Simulation summary

formula; symmetry; system; method; remark; result; experiment
Ag4 Al3 In1 Se8; C2; -; PET-OMat-S (machine-learned potential); -; formation energy from the elements -0.57 eV/atom; -
K1 Pu1 Se2; R3̄m; -; r2SCAN+rVV10; -; "m_h (∥ ab) 0.36 mₑ; c-axis hole mass m_h,c 3.8 mₑ"; -
Tl2YGaCl6; R-3; -; r2SCAN+rVV10; -; "per-atom electron population of the occupied Tl(6s) states 2.0; band center ε_6s − E_VBM of occupied Tl states -3.61 eV; per-atom electron population of the occupied Tl(6p) states 0.6; per-atom electron population of the occupied Y(4d) states 1.6; per-atom electron population of the occupied Ga(4s) states 1.9; band center ε_4s − E_VBM of occupied Ga states -2.37 eV"; -
Nb; Im-3m; Zn substituting for Nb, 1 in 32; DFT-PBEsol; -; ΔE_sub 0.05 eV; -
Br1 Ca2 Sb1; R3̄m; -; DFT-r2SCAN; -; "density ρ 3.638 g/cm3; mean nearest-neighbour distance 3.130 Å; unit-cell parameter a 4.568 Å; length of lattice vector c 21.36 Å; mean bond length between the Ca site and its 6 nearest neighbours 3.186 Å"; -
Ba2 Ir1 S6 Sr1; Fm3̄m; -; DFT (LDA); doubtful: a missing or small moment may come from starting with too little spin, or none; density of states N(E) averaged over approximately E_F ± 0.2 eV 1.324 states/eV per atom; -
orthorhombic Lu₂Mo₃O₁₂; -; -; DFT-r2SCAN; -; "band center of the strongest IR absorption 835 cm⁻¹; maximum IR mode intensity 4324 km/mol; total integrated IR intensity 15440 km/mol; highest polar LO phonon frequency 996 cm⁻¹"; -
Ca1 O6 Pb2 U1; P2₁/c; -; DFT-r2SCAN; -; volume 15.7 Å3/atom; -
Pb3 S2 Se1; P2₁/m; (010) face, film thickness 6.3 Å; WC; -; surface ionisation energy 4.52 eV; -
Mg2 N6 Ta2 Ti1; C2/m; electron transport; r2SCAN+SOC; The undoped crystal's own electrons and holes change the coefficient by 10 μV/K or more up to 10¹⁸ per cm³ at 900 K, and the second set's often at heavier doping and lower temperature too. Those values hang on the gap, and on giving electrons and holes the same relaxation time. r2SCAN usually makes a gap too narrow. HSE06 gives these bands a gap of 1.65 eV; "thermopower S with 1e+18 carriers/cm³ at 600 K -593 μV K⁻¹; thermopower S with 1e+19 carriers/cm³ at 600 K -398 μV K⁻¹; thermopower S with 1e+20 carriers/cm³ at 600 K -223 μV K⁻¹; thermopower S with 1e+21 carriers/cm³ at 600 K -92 μV K⁻¹"; -
Be8 Na5 O11 Rb1; P1̄; -; r2SCAN shifted to the HSE06 gap; -; "589 nm refractive index along an indicatrix axis inclined at 53° to b 1.58; refractive index n at 38° from [100] (λ = 589 nm) 1.58; refractive index (589 nm, 21° from c) 1.61"; -
Ca1 Mg2 N2; P3̄m1; -; DFT-HSE06; -; theoretical band-gap energy 3.26 eV; band gap = 3.2 eV (trigonal P-3m1, powder, 300 K, diffuse reflectance)